At the r²SCAN, harmonic, at constant volume level, sodium zinc antimonide (NaZnSb) [Pbca, orthorhombic] shows a harmonic heat capacity at 298 K by r2SCAN of 72.3 J/(mol K).
At the DFT (r2SCAN) level, Ba2AuGa2 [C2/c, monoclinic] shows an energy above the ground-state hull of 91 meV per atom, a cohesive energy Ec of 3.21 eV per atom, a density of states at the Fermi energy of 0.44 per eV per atom, a bare linear specific-heat coefficient γb of 5.20 mJ/(mol K²), a mass density of 7.00 g cm⁻³ and a ΔEf with SOC of -0.577 eV per atom.
At the DFT (r2SCAN) level, Hf4CoPd [P4/mcc, tetragonal] shows an energy above the ground-state hull of 57 meV per atom, a cohesive energy Ec of 6.05 eV per atom, a density of states at the Fermi energy of 0.93 per eV per atom, a bare linear specific-heat coefficient γb of 13.20 mJ/(mol K²), a mass density of 13.05 g cm⁻³ and a ΔEf with SOC of -0.343 eV per atom.
At the DFT (r2SCAN) level, rock-salt BaO [Fm-3m] shows a coefficient of linear expansion at 300 K averaged over the three principal axes of 14.45 ppm/K, a Grüneisen constant γ at 300 K of 1.806, an isobaric heat capacity at 300 K of 48.00 J/(mol K) and an entropy S at T = 298.15 K of 71.86 J/(mol K). Experimentally, it has a linear thermal expansion coefficient of 17.8 10⁻⁶/K (cubic), a Grüneisen parameter of 1.56, a heat capacity of 47.78 J/(mol K) and a standard entropy of 70.42 J/(mol K) (298 K).
According to DFT (r2SCAN), the NiIn-based alloy with site fractions of 6/12 Cu on the Ni sublattice and 2/12 Al on the In sublattice has a relative formation volume of -4.09 %, an enthalpy of formation of -0.186 eV/atom and an energy with respect to the most stable combination of other phases of 0.037 eV/atom.
At the DFT (r2SCAN) level, Li7TcO6 [R3, rhombohedral] shows an energy above the ground-state hull of 46 meV per atom, a cohesive energy Ec of 4.41 eV per atom, a density of states at the Fermi energy of 0.07 per eV per atom, a bare linear specific-heat coefficient γb of 2.5 mJ/(mol K²) and a mass density of 3.22 g cm⁻³.
According to DFT (r2SCAN), Hf2TiN [Immm, orthorhombic] has an energy above the ground-state hull of 60 meV per atom, a cohesive energy Ec of 6.57 eV per atom, a density of states at the Fermi energy of 0.45 per eV per atom, a bare linear specific-heat coefficient γb of 4.24 mJ/(mol K²), a mass density of 10.72 g cm⁻³ and a ΔEf with SOC of -1.025 eV per atom.
At the PBEsol+DMFT level, ZrPdGe2 [P4/nmm, tetragonal] shows a γel of 5.848 mJ/(mol K²).
At the DFT (r2SCAN) level, SrLaMgIn [P4mm, tetragonal] shows an energy above the ground-state hull of 75 meV per atom, a cohesive energy Ec of 2.80 eV per atom, a density of states at the Fermi energy of 0.66 per eV per atom, a bare linear specific-heat coefficient γb of 6.20 mJ/(mol K²) and a mass density of 4.57 g cm⁻³.
At the DFT-PBEsol level, TiSi3O8 [Pmmm] shows a lowest q = 0 optical phonon frequency ν_opt (minus sign if imaginary) of 139.1 cm⁻¹, a coefficient of linear expansion at 300 K averaged over the three principal axes of 4.796 ppm/K, a Grüneisen constant γ at 300 K of 1.243, an isobaric heat capacity at 300 K of 187.7 J/(mol K) and an entropy S at T = 298.15 K of 128.9 J/(mol K).
According to r²SCAN+rVV10, La6CoAs2 [Pmc2_1, orthorhombic] has an energy above the ground-state hull of 70 meV per atom, a cohesive energy Ec of 4.82 eV per atom, a density of states at the Fermi energy of 0.77 per eV per atom, a bare linear specific-heat coefficient γb of 16.29 mJ/(mol K²) and a mass density of 6.96 g cm⁻³.
According to DFT (r2SCAN), TaNbGaC [P6_3mc, hexagonal] has an energy above the ground-state hull of 9 meV per atom, a cohesive energy Ec of 6.80 eV per atom, a density of states at the Fermi energy of 0.40 per eV per atom, a bare linear specific-heat coefficient γb of 3.76 mJ/(mol K²), a mass density of 10.32 g cm⁻³ and a ΔEf with SOC of -0.594 eV per atom.
According to DFT (r2SCAN), Sc5Rh6Au [Immm, orthorhombic] has an energy above the ground-state hull of 0.0 meV per atom, a cohesive energy Ec of 5.63 eV per atom, a density of states at the Fermi energy of 0.33 per eV per atom, a bare linear specific-heat coefficient γb of 9.2 mJ/(mol K²), a mass density of 8.87 g cm⁻³ and a ΔEf with SOC of -0.949 eV per atom.
According to PBEsol+DMFT, TaTiSi4 [C2/m, monoclinic] has a γel of 6.864 mJ/(mol K²).
At the DFT (r2SCAN) level, Zr2VPdN [P4/mmm, tetragonal] shows an energy above the ground-state hull of 37 meV per atom, a cohesive energy Ec of 6.01 eV per atom, a density of states at the Fermi energy of 0.32 per eV per atom, a bare linear specific-heat coefficient γb of 3.75 mJ/(mol K²) and a mass density of 7.48 g cm⁻³.
According to r²SCAN+U, CaFe2Sb2(PO4)6 [R-3, rhombohedral] has a Cv(50 K) of 77 J/(mol K), a Cv(100 K) of 217 J/(mol K), a Cv(200 K) of 434 J/(mol K), a Cv(298 K) of 564 J/(mol K), a Cv(600 K) of 749 J/(mol K) and a Cv(1000 K) of 822 J/(mol K).
According to DFT (r2SCAN), BaAl2TeO6 [C2/c, monoclinic] has a vibrational entropy S_vib at T = 50 K of 17 J/(mol K), a vibrational entropy S_vib at T = 100 K of 54 J/(mol K), a vibrational entropy S_vib at T = 200 K of 131 J/(mol K), a vibrational entropy S_vib at T = 298 K of 197 J/(mol K), a vibrational entropy S_vib at T = 600 K of 342 J/(mol K) and a vibrational entropy S_vib at T = 1000 K of 462 J/(mol K).
According to DFT (r2SCAN), Hf3CuAl3Si2 [P-62m, hexagonal] has an energy above the ground-state hull of 42 meV per atom, a cohesive energy Ec of 5.36 eV per atom, a density of states at the Fermi energy of 0.20 per eV per atom, a bare linear specific-heat coefficient γb of 4.14 mJ/(mol K²), a mass density of 8.44 g cm⁻³ and a ΔEf with SOC of -0.574 eV per atom.
According to DFT (r2SCAN), YBO3 [R-3c] has a vibrational entropy S_vib at T = 50 K of 5.5 J/(mol K), a vibrational entropy S_vib at T = 100 K of 21.5 J/(mol K), a vibrational entropy S_vib at T = 200 K of 55.5 J/(mol K), a vibrational entropy S_vib at T = 298 K of 84.5 J/(mol K), a vibrational entropy S_vib at T = 600 K of 151.0 J/(mol K) and a vibrational entropy S_vib at T = 1000 K of 208.5 J/(mol K).
At the DFT (r2SCAN) level, HfWMn2 [Fm-3m, cubic] shows an energy above the ground-state hull of 201 meV per atom, a cohesive energy Ec of 5.14 eV per atom, a density of states at the Fermi energy of 0.27 per eV per atom, a bare linear specific-heat coefficient γb of 2.56 mJ/(mol K²), a mass density of 13.84 g cm⁻³ and a ΔEf with SOC of 0.052 eV per atom.
At the DFT (r2SCAN) level, CeIr3 [P6_3/mmc, hexagonal] shows an energy above the ground-state hull of 0.0 meV per atom, a cohesive energy Ec of 6.99 eV per atom, a density of states at the Fermi energy of 0.75 per eV per atom, a bare linear specific-heat coefficient γb of 7.08 mJ/(mol K²), a mass density of 16.73 g cm⁻³ and a ΔEf with SOC of -0.668 eV per atom. As measured, CeIr3 (R-3m) has a Sommerfeld coefficient of 21.68 mJ/(mol K²) (from the heat capacity, on a polycrystal).
At the DFT (r2SCAN) level, CrSnO4 [Cmmm, orthorhombic] shows an energy above the ground-state hull of 89 meV per atom, a cohesive energy Ec of 4.96 eV per atom, a density of states at the Fermi energy of 0.16 per eV per atom, a bare linear specific-heat coefficient γb of 2.22 mJ/(mol K²), a mass density of 6.00 g cm⁻³ and a ΔEf with SOC of -1.934 eV per atom.
According to PBEsol+DMFT, TaNbCo4Al2 [P4/mmm] has a γel of 45.376 mJ/(mol K²).
At the r²SCAN+rVV10 level, amorphous Si45Y35B20 oxynitride with 50% N (remark: a learned potential made the glass) shows a S_vib(300 K) of 1.77 k_B per atom and an E_ZPE of 97.1 meV per atom.